Q: What does r2SCAN+rVV10 give for rhombohedral HgTiO3 in R3c, no. 161?
A: The shear modulus is 69 GPa and the E is 181 GPa.

Task: estimate the DFT (r2SCAN) result for KNa2ZnF6 in P2_1/c, no. 14.
Answer: μ_0M_s 0.084 T and spin polarization at the Fermi level -100 %

Task: estimate the DFT (r2SCAN) result for Ca2Rh2In3Sn in Cm.
Answer: lightness in the CIE L*a*b* color space 74, redness (a*) 3, CIE b* 1 and CIELAB chroma 3

Q: What does DFT (r2SCAN) give for Y3Rh4In7 in C2/m, no. 12?
A: The imaginary part of the interband dielectric function at 0.5 eV is 83, the imaginary part of the interband dielectric function at 0.75 eV is 54, the imaginary part of the interband dielectric function at 1 eV is 39, the imaginary part of the interband dielectric function at 1.25 eV is 37, the imaginary part of the interband dielectric function at 1.5 eV is 24 and the imaginary part of the interband dielectric function at 2 eV is 19.

Q: What does r2SCAN+rVV10 give for HoInSe2 in R-3m, no. 166 (remark: 4f levels left out)?
A: The energy above hull (E_hull) is 35 meV/atom and the ρ is 6.58 g/cm^3.

Task: estimate the SevenNet-0 (machine-learned potential) result for MoPd4 in R-3m, no. 166.
Answer: lowest Γ-point phonon frequency excluding acoustic modes (imaginary reported as negative) 49.92 1/cm

Q: What does DFT (r2SCAN) give for MnNiPdAu in I-4m2?
A: The free-carrier plasma frequency is 3.51 eV, the root-mean-square Fermi velocity is 2.61 ×10⁵ m/s, the bulk resistivity × electron mean free path is 12.6 ×10⁻¹⁶ Ω m², the minimum plasma frequency is 3.21 eV, the highest plasma frequency ω_p in any direction is 3.65 eV and the figure of merit ρλ along the optimal transport axis is 12.3 ×10⁻¹⁶ Ω m².

Q: What does DFT (r2SCAN) give for FeRh4Zn2Si in P4/mmm, no. 123?
A: The volume-normalised absorption cross-section of a small spherical particle in water over 400–700 nm is 11 μm²/μm³ and the volume-normalised absorption cross-section of a small spherical particle in water over 700–1350 nm is 4.7 μm²/μm³.

Q: What does DFT (r2SCAN) give for Zr6CuBi2 in P-62m, no. 189?
A: The λ_ep is 0.36, the relative contribution of the three lowest phonon branches to λ is 17 %, the superconducting transition temperature is 0.00 K, the T_c (anisotropic) is 0.12 K, the phonon-enhanced Sommerfeld coefficient is 22 mJ/(K² mol of formula units) and the total density of states at E_F (spin up + spin down) is 0.76 per eV per atom.

Q: What does DFT (r2SCAN) give for CoPt6In in P4/mmm, no. 123?
A: The μ_0M_s is 0.34 T and the spin polarization at the Fermi level is 4 %.

Q: What does DFT (r2SCAN) give for SrGa2Sn3 in P42/mmc?
A: The net magnetization is 0.00 μB/atom.

Task: estimate the DFT (r2SCAN) result for La2Pt3Al4Si in P-4m2.
Answer: Al 3p orbital occupancy per atom 2.1, centre of gravity of the occupied Al 3p states with respect to the Fermi energy -3.34 eV, Si 3p orbital occupancy per atom 2.8 and centre of gravity of the occupied Si 3p states with respect to the Fermi energy -3.67 eV

Q: What does HSEsol give for MnAu4Ag in P4/mmm, no. 123 (remark: not the ground state)?
A: The calculated band gap E_g is 0.00 eV.

Q: What does DFT (r2SCAN) give for Ac4AgO7 in C2/m, no. 12?
A: The Ag 4d orbital occupancy per atom is 9.4, the centre of gravity of the occupied Ag 4d states with respect to the Fermi energy is -4.74 eV, the Ac 6d orbital occupancy per atom is 1.1, the centre of gravity of the occupied Ac 6d states with respect to the Fermi energy is -3.03 eV, the Ac 5f orbital occupancy per atom is 0.4 and the centre of gravity of the occupied Ac 5f states with respect to the Fermi energy is -2.44 eV.

Task: estimate the r2SCAN+rVV10 result for C9H13N4NdO9 in P-1.
Answer: ratio of bulk modulus to shear modulus 1.92, v_l 4.92 km s⁻¹, shear sound velocity 2.73 km s⁻¹, Debye velocity 3.04 km s⁻¹, θ_Debye 436 K and minimum lattice thermal conductivity κ_min 1.3 W/mK

Task: estimate the rev-vdW-DF2 result for Al8O7Cl8 in Cmm2.
Answer: net magnetization 0.00 μB/atom

Q: What does DFT (r2SCAN) give for NaSr3AlSb2Se2 in P2/m, no. 10?
A: The shear modulus is 25 GPa and the E is 62 GPa.

Task: estimate the DFT (LDA) result for the point defect Ge(Sn)^× (site 5 of 6) in Sn3GeSi in Cm, no. 8 (supercell of 30 atoms).
Answer: calculated E_gap (HOMO-LUMO) 0.000 eV

Q: What does DFT (r2SCAN) give for PbSb2O6-type CaSb2O6 (temperature: 300)?
A: The phonon thermal conductivity along the c axis at 300 K from r2SCAN Boltzmann transport calculations is 6.13 W/mK.

Q: What does DFT (r2SCAN) give for Sn2SeSO10 in C2 (at 1.5 GPa)?
A: The cell volume per atom is 13.5 Å^3/atom.

Q: What does rVV10 give for Cr2MoSe4Te2 in P3m1, no. 156 (P = 1.5 GPa) (remark: not the ground state; doubtful)?
A: The cell volume per atom is 21.7 Å^3/atom.

Task: estimate the r2SCAN0 result for Hg3Mg3S5Te in P3m1, no. 156.
Answer: calculated lowest direct bandgap 0.964 eV

Q: What does DFT (PBEsol) give for AgHg2InS4 in Cm, no. 8?
A: The incompressibility is 57 GPa.

When SiC (24-layer polytype, R3m) is measured, the volume is 10.37 Å³/atom (diffraction).
Q: What does DFT (r2SCAN) give for 4H-SiC (relaxed from P63mc)?
A: The cell volume per atom is 10.3 Å^3/atom.